- CaMnO8S2 (space group C2/m): r2SCAN+U K/μ 1.79, vl 5.76 km/s, transverse sound velocity 3.26 km/s, average elastic wave velocity vm 3.63 km/s, characteristic Debye temperature Θ 460 K, κ_min 1.2 W/m-K
- HfIn2Rh4Si (space group P4/mmm), biaxially strained by -2% in the (001) plane: PET-OMat-S (machine-learned potential) E(ε) − E(0) 8.548 meV atom⁻¹, average in-plane normal stress (+ tensile, − compressive) -4.476 GPa
- K2NiF4-type Ca2O4Si, +4.5% shear, axes [001] and [100]: rigid-ion Morse (force field) lowest optical phonon frequency at Γ (imaginary shown as negative) 184.4 cm^-1
- Mn2Ni3Pt3 (space group Pmmm): r2SCAN ρλ figure of merit along the worst transport axis 11.3 ×10⁻¹⁶ Ω m², transport spin polarisation 42 %
- CsRhSe2 (space group P-3m1): PBEsol elastic-constant Debye temperature TD 245.9 K
- RbSrBr3 (space group Pnma), (010) surface: r2SCAN specific surface energy 0.2 J/m2
- CaCu3O12V4 (space group R-3): r2SCAN+U calcium 3d density of states at the Fermi energy per eV per calcium atom 0.005, copper 3d density of states at the Fermi energy per eV per copper atom 0.028, vanadium 3d density of states at the Fermi energy per eV per vanadium atom 0.18, oxygen 2p density of states at the Fermi energy per eV per oxygen atom 0.024
- C6H34B20N2O2 (space group P-1): r2SCAN+rVV10 average Bader volume of C 9.5 Å3, average Bader volume of H 8.3 Å3, average Bader volume of B 7.1 Å3, average Bader volume of O 17.2 Å3, average Bader volume of N 14.0 Å3
- CaLa2TiO6 (space group R3): revPBE0+SOC calculated energy band gap 6.0 eV
- L12 TaCo3 (space group Pm-3m), -0.75% biaxial strain in the (001) plane: PBEsol average volume per atom 11 Å³ per atom; vs lab value: unstrained TaCo3 (Pm-3m): volume = 12.36 Å³/atom (diffraction)
- K3TaPo2Se2 (space group Fmm2): r2SCAN+rVV10 formation enthalpy -1.0 eV per atom
- double perovskite Ba2ScNbO6 (space group Fm-3m): HSE06 calculated Eg (direct) 4.28 eV, volumetric mass density 6.09 g cm⁻³, energy relative to competing phases -74 meV atom⁻¹